1. Y₂AuAl₆Si₄ (space group R3̄m, no. 166): DFT (r2SCAN) average imaginary part of the interband relative permittivity (800–2500 nm) 16
2. Ba₃CaIrO₆ (space group R3̄c, no. 167): PBEsol+U total (electronic + ionic) dielectric constant 16
3. In₃SbSe₆ (space group P2₁/m, no. 11): r2SCAN+rVV10 effective electron mass along c* 0.42 m₀, electron mass parallel to the b-axis 0.51 m₀, electron mass parallel to the a-axis 2.0 m₀
4. In₀.₄₃₇₅Al₀.₄₃₇₅Ga₀.₁₂₅Sb/gallium antimonide heterojunction (substrate: GaSb(001)): HSE06+SOC CBO (second layer relative to the first layer) -0.340 eV, VBO (first layer relative to the second layer) -0.062 eV, calculated energy gap of the first layer 0.991 eV, calculated energy gap of the second layer 0.589 eV
5. Sc₅Ru₄Hg (space group P4/mmm, no. 123): DFT (r2SCAN) abs. cross section per particle volume (small sphere in water, 400–700 nm) 15 μm²/μm³, abs. cross section per particle volume (small sphere in water, 700–1350 nm) 9.0 μm²/μm³
6. HfZr₃C₃N (space group R3m, no. 160): DFT (r2SCAN) average imaginary part of the interband relative permittivity (800–2500 nm) 14
7. NaMgSbI₆ (space group P312, no. 149): DFT-PBEsol (remark: doubtful) m_e* 0.91 m₀
8. Zr₂PtBe₂ (space group P4/mbm, no. 127): DFT (r2SCAN) D(E_F) with spin-orbit interaction 0.56 per eV per atom, cohesive energy including spin-orbit coupling 5.44 eV per atom
9. TiTa₂Sb (space group P4₂/mmc, no. 131): DFT-PBEsol lowest optical phonon frequency at Γ (imaginary shown as negative) 72.35 cm^-1
10. Zr2WSi6 (space group C222), on the lattice of Ta2WSi6: DFT-PBEsol (remark: without LO-TO splitting) highest Γ-point phonon frequency 449 cm^-1
11. YAlGeO₅ (space group Pbam, no. 55), T/K = 600: DFT (r2SCAN) lattice component of thermal conductivity (κ_l) 5.5 W/mK, isotopically pure lattice thermal conductivity 5.5 W/mK, phonon thermal conductivity κ_ph in grains of size 100 nm 4.3 W/mK, lattice heat diffusivity 1.6 mm²/s, C_V 3.54 MJ/(m³ K), mode-heat-capacity-weighted average anharmonic linewidth as a percentage of frequency 2.8
12. willemite-II Si3N4 (space group I-43d): r2SCAN+rVV10 calculated direct gap E_g^dir 4.88 eV [experimental value: Si3N4 (cubic spinel, Fd-3m): band gap = 4.8 eV (powder, soft X-ray absorption and emission spectroscopy)]